Computed values

crystal; symmetry; measured; functional; atomic volume [Å^3/atom]
cubic Li3N; Pm-3m; Li3N (P6/mmm): volume = 11.36 Å³/atom (diffraction); MS-PBEl; 14.6
monoclinic Cu5Pt; Cm; -; DFT (r2SCAN); 12.2